compound	conventional cell volume (experimental) [Å³]
Sb2Te3 (R-3m, hexagonal axes, Z = 3, single crystal, single-crystal XRD)	481.3
KSbO3 (R-3, hexagonal axes, 30 atoms per cell, diffraction)	453.3